Calculated properties

r²SCAN gives Nb₃InO₉ in P6mm a N(E) within ~0.4 eV of E_F of 0.377 states/eV per atom.
HSE12s gives Ge_Sb in ZrPd₂Sb in P6₃/mmc (substituted fraction x = 1/8) a N(E) within ~0.4 eV of E_F of 0.435 states/eV per atom.
AM05 predicts that MgCu2-type YbNi₂ has a N(E) within ~0.4 eV of E_F of 0.804 states/eV per atom.
DFT-LDA gives CdTe in P63/mmc a N(E) within ~0.4 eV of E_F of 0.281 states/eV per atom.
HSE gives B_Rh⁰ (14-fold site) in Mg₂Rh₅CoB₂ in P4/mbm (40-atom supercell) a N(E) within ~0.4 eV of E_F of 0.242 states/eV per atom, a spin polarization near the Fermi level of 0.73 %, a net magnetic moment of the simulation cell (spin only) of 11.12 Bohr magnetons and a maximum site-projected spin moment of 2.525 Bohr magnetons.
optB86b-vdW predicts that WSn₃S₆Te₂ in P3m1 (in the WMo₃S₆Te₂ lattice) (remark: doubtful) has a N(E) within ~0.4 eV of E_F of 0.313 states/eV per atom.
r²SCAN predicts that Vac_Hf⁰ (next to 5 Co, 7 Cr and 4 Hf) in HfCrCo in Amm2 (36-atom supercell) has a N(E) within ~0.4 eV of E_F of 1.040 states/eV per atom.
GGA-PBEsol predicts that YLuLa₆O₂ in Pmma (superlattice, 2/2 stacking) has a N(E) within ~0.4 eV of E_F of 0.945 states/eV per atom.
HSE gives Cr_Mn in TiW₂Mn in F4̄3m (substituted fraction x = 1/8) a N(E) within ~0.4 eV of E_F of 0.637 states/eV per atom.
r²SCAN predicts that Ta_Nb (next to 6 C) in Nb₂W₄C₃N₃ in P3m1 (x_Ta = 16.7%) has a N(E) within ~0.4 eV of E_F of 0.247 states/eV per atom.
DFT-LDA predicts that Pd₂SbTe₃ in P3̄m1 has a N(E) within ~0.4 eV of E_F of 0.488 states/eV per atom.
r²SCAN predicts that Al_Ge in SrCd₂Ge₂ in I4/mmm (substituted fraction x = 1/10) has a N(E) within ~0.4 eV of E_F of 0.283 states/eV per atom.
r²SCAN+SOC predicts that Hf_Cu⁰ (site 4 of 4) in HfCu₈In₃ in P3m1 (36-atom supercell) has a N(E) within ~0.4 eV of E_F of 0.378 states/eV per atom.
r²SCAN predicts that MgHfZrIn in Pmmm (2 + 2 superlattice) has a N(E) within ~0.4 eV of E_F of 0.763 states/eV per atom.
rSCAN predicts that HgSnBi₂ in I4̄2d has a N(E) within ~0.4 eV of E_F of 0.192 states/eV per atom.
r²SCAN gives NbW3Mo6 in P21/m a N(E) within ~0.4 eV of E_F of 0.482 states/eV per atom.
DFT-LDA predicts that Zr2In9 in P-3 has a N(E) within ~0.4 eV of E_F of 0.450 states/eV per atom.
DFT-LDA predicts that AlB2-type MnB₂ has a N(E) within ~0.4 eV of E_F of 0.295 states/eV per atom and a maximum site-projected spin moment of 2.316 Bohr magnetons. Experimentally, it has an ordered moment of 2.6 μB (for Mn, by neutron diffraction).
HSE predicts that Ti₂Ir₂Au in P4/mbm has a N(E) within ~0.4 eV of E_F of 0.429 states/eV per atom.
WC predicts that Zr₃As₄ in I4̄3d (-2.4% [001] uniaxial strain) has a N(E) within ~0.4 eV of E_F of 0.262 states/eV per atom.
vdW-DF-C09 gives Ba₃CaSn₂O₉ in P3̄m1 ((101̄0)-plane biaxial strain: -2%) a N(E) within ~0.4 eV of E_F of 0.816 states/eV per atom.
optB86b-vdW gives Sr₄Ir₂Pt₂C₃N in Fmmm a N(E) within ~0.4 eV of E_F of 0.369 states/eV per atom.
r²SCAN gives HfIr in Cmmm a N(E) within ~0.4 eV of E_F of 0.530 states/eV per atom and a highest Γ-point phonon frequency of the simulation cell of 182.9 1/cm.
GGA-PBEsol predicts that Lu₆TaO₁₂ in R3̄ ((0001)-plane biaxial strain: -2%) has a N(E) within ~0.4 eV of E_F of 0.439 states/eV per atom, a total energy per atom referenced to zero strain of 11.69 meV per atom and a mean in-plane stress (negative in compression) of -7.299 GPa.
HSE predicts that Pd_Ti⁰ in MgTiPd in P4/nmm (54-atom supercell) has a N(E) within ~0.4 eV of E_F of 0.402 states/eV per atom.
HSE gives Mo5Cr3N8 in Pmm2 a N(E) within ~0.4 eV of E_F of 0.357 states/eV per atom.
rVV10 gives In_Al in UPtAl in P6̄2m (substituted fraction x = 1/9) a N(E) within ~0.4 eV of E_F of 1.605 states/eV per atom, a spin polarization near the Fermi level of 62.56 %, a net magnetic moment of the simulation cell (spin only) of 18.41 Bohr magnetons and a maximum site-projected spin moment of 1.844 Bohr magnetons.
r²SCAN+rVV10 gives V6Mo3TiCr2 in Immm a N(E) within ~0.4 eV of E_F of 1.106 states/eV per atom and an energy relative to the composition-weighted average of V₂MoCr and V₂MoTi in their Fm3̄m forms of 4.424 meV per atom.
HSE gives Ba_Ca⁰ in Ba₃CaMg in Cmcm (30-atom supercell) a N(E) within ~0.4 eV of E_F of 1.172 states/eV per atom.
r²SCAN+D3(BJ) gives Zr_Ta⁰ in ZrTaNb₂ in P4/mmm (32-atom supercell) a N(E) within ~0.4 eV of E_F of 1.388 states/eV per atom.
r²SCAN predicts that Sc₃As₂Se in P6₃/mmc (-1.5% [0001] uniaxial strain) has a N(E) within ~0.4 eV of E_F of 0.306 states/eV per atom, a total energy per atom referenced to zero strain of 1.963 meV per atom and a σ_uniaxial (tensile > 0) of -2.002 GPa.
r²SCAN gives Sb_Te (site 3 of 4) in NbMo₂Se₂Te₄ in P3m1 (substituted fraction x = 1/16) (remark: doubtful: the cells may differ in a second way, such as a distortion that only some of them made, so their differences needn't come from the stated change) a N(E) within ~0.4 eV of E_F of 0.527 states/eV per atom.